First-principles data

| Formula | Symmetry | Case | Method | Remark | Result | measured |
|---|---|---|---|---|---|---|
| Y₄ON₃ | Pm-3m | - | DFT (r2SCAN) | - | mass density 5.97 g cm⁻³; formation energy with respect to competing phases 14 meV per atom; cohesive energy Ec 6.51 eV per atom; DOS(EF) 0.15 per eV per atom | - |
| film of Ca(111) on C(111) (diamond type) | - | - | r2SCAN+rVV10 with HSE06 band edges | - | Schottky barrier to the conduction band 3.59 eV | - |
| ZrIrPdIn | F-43m | - | hybrid DFT (HSE06) | - | calculated band gap 0.00 eV | - |
| InPa₂Se₆ | C2/m | - | r2SCAN+rVV10 | - | Fermi-level DOS including spin-orbit effects 0.41 per eV per atom | - |
| Au₂Zn₂Al | Pmmn | - | DFT (r2SCAN) | - | wavelength at the reflectance minimum 400 nm; dip reflectivity R_dip 53 % | - |
| NbAgCu₄ | F-43m | - | WC | - | density of electronic states g(E) within roughly 0.2 eV on either side of the Fermi level 0.489 states/eV per atom | - |
| ordered Hf₀.₅Zr₀.₅MnFeP₂ | C222 | - | PBEsol+DMFT | - | largest persistent d-electron local moment in the paramagnet 0.213 μB; largest unscreened (instantaneous) d-shell local moment 1.799 μB; quasiparticle mass renormalization 1.238 | - |
| Ca₄PtN | C2/c | - | DFT (r2SCAN) | - | absorptive part of the interband relative permittivity at 0.5 eV 30; absorptive part of the interband relative permittivity at 0.75 eV 27; absorptive part of the interband relative permittivity at 1 eV 25; absorptive part of the interband relative permittivity at 1.25 eV 13; absorptive part of the interband relative permittivity at 1.5 eV 9.6; absorptive part of the interband relative permittivity at 2 eV 5.1 | - |
| YAg₃Sc₂S₆ | C2/m | - | r2SCAN shifted to the HSE06 gap | - | refractive index in the long-wavelength limit 2.54; ε∞ 6.47; n at 589 nm 2.73; birefringence in the long-wavelength limit 0.138; birefringence Δn at 589 nm 0.166; Abbe number Vd 9.6 | - |
| CuCNS | P63mc | Hg substituting for Cu, 1 in 8 | DFT (r2SCAN) | doubtful | calculated max. energy gap near EF 1.024 eV | undoped CuCNS (P63mc): band gap 3.6 eV |
| Pd₃RhO₆ | Cmmm | - | DFT (r2SCAN) | - | plasma frequency 1.73 eV; Fermi velocity vF (rms) 2.08 ×10⁵ m/s; figure of merit ρ0λ 39.0 ×10⁻¹⁶ Ω m²; minimum unscreened plasma frequency 1.22 eV; maximum Drude plasma frequency 2.21 eV; best-axis ρλ 25.1 ×10⁻¹⁶ Ω m² | - |
| K₄PaNp₃O₁₂ | R-3 | - | r2SCAN+U | - | size of the spin moment per neptunium atom with spin-orbit interaction included 1.63 μB; total spin magnetization with SOC 5.63 μB per formula unit | - |
| SrIn2SnCl6 | R3 | - | r2SCAN+rVV10 shifted to the HSE06 gap | - | refractive index in the long-wavelength limit 2.08; ε∞ 4.31; n at 589 nm 2.18; birefringence in the long-wavelength limit 0.073; birefringence Δn at 589 nm 0.121; Abbe number Vd 14 | - |
| CaBi₂O₄ | C2/m | absolute temperature 600 K | r2SCAN+rVV10 | - | a-axis lattice thermal conductivity 1.5 W/(m K); κL along b 3.2 W/(m K); lattice thermal conductivity along the c axis 1.8 W/(m K) | - |
| Sc₄MgRu | P4/mmm | - | DFT (r2SCAN) | - | worst-axis ρ0λ 208 ×10⁻¹⁶ Ω m² | - |
| CuInSiSe₄ | I-4 | neutral In_Cu, 35 atoms/cell | hybrid DFT (HSE06) | - | calculated max. energy gap near EF 1.232 eV; calculated E_LUMO − E_HOMO 1.098 eV | - |
| ReMn₂B | Cmcm | - | DFT (r2SCAN) | - | maximum atomic magnetic moment μ_max 2.56 μB; spontaneous magnetization 0.00 T; magnitude of the spin polarization at the Fermi level 0.00 %; E(lowest non-FM order) − E(FM) -156 meV per magnetic atom | - |
| PtPd₂Zn₆ | C2/m | (001) plane strained biaxially by -1.5% | DFT (r2SCAN) | - | calculated band gap 0.00 eV | - |
| Sc₈As₃P₃S | R-3m | - | DFT (r2SCAN) | - | S-site Vzz -0.31 ×10²¹ V/m²; EFG asymmetry parameter η at the S site 0.00; S quadrupolar coupling magnitude 0.523 MHz; frequency of the uppermost S NQR line 0.261 MHz | - |
| SrNi₂Cu | R3m | - | DFT (r2SCAN) | - | L* 78; CIE a* -1; CIELAB b* 0.00; colour coordinate C* (CIELAB) 1 | - |
| Au₂Mg₃ | R-3m | - | DFT-PBEsol | - | calculated band gap 0.00 eV | - |
| Sc₁₂Cu₆Sn | Im-3 | - | DFT (r2SCAN) | - | wavelength at the reflectance minimum 400 nm; dip reflectivity R_dip 32 % | - |
| gallium(II) selenide (GaSe) | P-6m2 | - | vdW-DF3-opt2 | - | mass density 4.99 g cm⁻³; formation energy with respect to competing phases -67 meV per atom | GaSe (phase not stated): density 5.03 g/cm³ (298 K) |
| Ga5P3As2 | I-4m2 | - | DFT-PBEsol | - | lowest optical phonon frequency at Γ (imaginary shown as negative) 63.72 cm^-1; average lattice thermal conductivity at room temperature 33.09 W/(m K); phonon thermal conductivity perpendicular to the c-axis at room temperature 37.50 W/(m K); average lattice thermal conductivity of the isotopically pure crystal at room temperature 33.91 W/(m K) | - |
| CaNiAl | Pnma | - | DFT (r2SCAN) | - | wavelength at the reflectance minimum 620 nm; dip reflectivity R_dip 58 % | - |
| Mn₅Co₆Si | Immm | (001) plane strained biaxially by +4.5% | MACE-MPA-0 (machine-learned potential) | - | volume 12.3 Å3/atom | - |
| Ti2Cr | Cmcm | - | DFT (r2SCAN) | - | E_form 0.08 eV per atom | - |
| ordered PbZr₀.₅Ti₀.₅O₃ | Cm | - | DFT (r2SCAN) | - | maximum energy harvesting figure of merit 85.0 GPa | - |
| Ti₃Au | P4/mmm | - | hybrid DFT (HSE06) | - | volume 17.0 Å3/atom | Ti3Au (Pm-3m): volume 17.83 Å³/atom (diffraction) |
| ordered LaOCl₀.₅I₀.₅ | P4mm | - | DFT-PBEsol | - | lowest optical phonon frequency at Γ (imaginary shown as negative) 73.64 cm^-1; average lattice thermal conductivity at room temperature 3.626 W/(m K); phonon thermal conductivity perpendicular to the c-axis at room temperature 4.990 W/(m K); lattice thermal conductivity in the c direction at room temperature 0.899 W/(m K); average lattice thermal conductivity of the isotopically pure crystal at room temperature 3.639 W/(m K) | - |
| HfSnZnN | Cmcm | - | PET-OMat-S (machine-learned potential) | doubtful: it includes the strain energy of another functional's geometry | E_form -0.28 eV per atom | - |
| amorphous Si46Te54 | - | - | DFT (r2SCAN) | a learned potential made the glass | low-frequency dielectric constant 11.616 | - |